First-principles data

La6Ru2RhPt (R3) by r²SCAN → stiffness coefficient c15 -1.5 GPa
Ba₂AlBiSb (Pmmn, #59) by r2SCAN+rVV10 → formation energy from the elements -0.9 eV atom⁻¹
Ba₂Mg₆AgGa (R-3m, #166) by r²SCAN → energy width ΔE of the hyperbolic window 0.00 eV, average interband contribution to Im(ε) in the 800–2500 nm range 37
Sm₃RuO₇ (Amm2, #38), T/K = 300 by r²SCAN → lattice thermal conductivity along the a axis 3.4 W m-1 K-1, lattice thermal conductivity κ_l in the b direction 2.4 W m-1 K-1, phonon thermal conductivity parallel to c 1.8 W m-1 K-1
TiFe3 (Cmcm) by r²SCAN → per-atom electron population of the occupied Ti(3d) states 3.0, mean energy of the filled titanium 3d states measured from the Fermi level -2.08 eV, per-atom electron population of the occupied Fe(3d) states 6.8, mean energy of the filled iron 3d states measured from the Fermi level -2.27 eV
ScTiN₂ (R-3m, #166) by r²SCAN → reflectance difference between polarizations at 555 nm 2 points
TaVWMo (F-43m, #216) by r²SCAN → reflectivity at 450 nm 55 %, reflectivity at 550 nm 56 %, reflectivity at 633 nm 54 %, reflectivity at 650 nm 54 %
Co2CdGe2 (P-3m1) by HISS → lowest zone-center optical phonon frequency (negative if imaginary) 128.7 cm^-1
YMg5In6 (Immm) by r²SCAN (remark: metallic, and in good metals electrons carry most of the heat) → Pugh ratio (K/G) 2.27, longitudinal elastic wave velocity (v_l) 3.86 km s⁻¹, transverse sound velocity 2.03 km s⁻¹, mean sound speed 2.27 km s⁻¹, Debye temperature θ_D 237 K, amorphous limit of the lattice thermal conductivity 0.54 W m-1 K-1
fergusonite LuTaO₄ (C2/c, #15) by r²SCAN → phonon cutoff frequency 843 cm^-1, highest longitudinal-optic mode frequency at the Brillouin zone centre 832 cm^-1, phonon band center 363 cm^-1, Debye temperature from the mean lattice vibrational frequency 695 K, largest phonon DOS gap 0 cm^-1, ZPE 67.4 meV atom⁻¹
CaPtF₆ (R-3, #148) by r²SCAN (remark: without LO-TO splitting) → ω_max(Γ) 621 cm^-1
Ra2YMoO6 (Fm-3m), +1.5% biaxial strain in the (001) plane by HSE06 → density of states within about 0.2 eV of the Fermi energy 0.337 states/eV per atom, strain-induced change in total energy 6.285 meV atom⁻¹, mean in-plane stress (negative in compression) 4.136 GPa
Li₇B₁₈Cl (Amm2, #38) by r²SCAN → CBM effective mass 0.39 m₀
Y₄Rh₃Pd (P4/mmm, #123) by r²SCAN → wavelength of the dip in reflectivity 450 nm, R at the reflectance dip 34 %
Nb₃Ga₂N (P4₁32, #213) by r²SCAN → imaginary part of the dielectric constant due to interband transitions at 3 eV 16, imaginary part of the dielectric constant due to interband transitions at 5 eV 12
RbNaPoCl₆ (P312, #149) by r2SCAN+rVV10 → E_hull 28 meV atom⁻¹, E_coh 2.90 eV atom⁻¹, ρ_calc 3.00 g/cm3, energy of formation including the spin-orbit interaction -1.472 eV atom⁻¹
UPt2In (Fm-3m) by LDA (remark: not the ground state) → density of states within about 0.2 eV of the Fermi energy 1.620 states/eV per atom, average band velocity magnitude at E_F 2.294 10⁵ m/s, electron spin polarization in an energy window around E_F 38.42 %, maximum site-projected spin moment 1.236 μ_B
GaAlP₂ (P3m1, #156) by r²SCAN → total magnetic moment per atom 0.0 μB per atom
ZrPdZn₂ (P2₁/m, #11) by r²SCAN → ρλ product along the least favorable axis 14.4 ×10⁻¹⁶ Ω m²
Ga5SbTe2 (I-42m) by r2SCAN+rVV10 → total magnetic moment per atom 0.0 μB per atom
CaMg14Zr (P4/mmm) by r²SCAN → bare intraband plasma frequency ħω_p 3.75 eV, minimum principal-axis bare plasma energy ħω_p,min 3.50 eV, lowest-energy plasmon 11.15 eV, localized surface plasmon resonance quality factor −ε_1/ε_2 at 633 nm 1.0, solar absorptivity of the opaque material 24 %, VLT (10 nm film) 20 %
orthorhombic tridymite (SiO₂) (C222₁, #20), biaxial ε_∥ = +1%, (100) plane by HSE06 → lattice parameter a 5.058 Å, cell parameter along the b axis 8.946 Å, c-axis lattice parameter 8.431 Å, ρ_calc 2.092 g/cm3, avg. NN distance r_NN 1.607 Å, shortest Si–X distance (X in the first shell) 1.604 Å; vs expt.: SiO2 (C2221): a = 5.034, b = 8.755, c = 8.212 Å (diffraction, on the paper's own axes); unstrained SiO2 (α-tridymite, C2221): density 2.26 g/cm³ (natural mineral)
wurtzite-derived Mg₂PN₃ by HSE06 → theoretical E_g (direct) 5.78 eV
Na₂TlFeF₆ (R3, #146) by r2SCAN+U → Fe spin moment magnitude (with SOC) 4.08 μ_B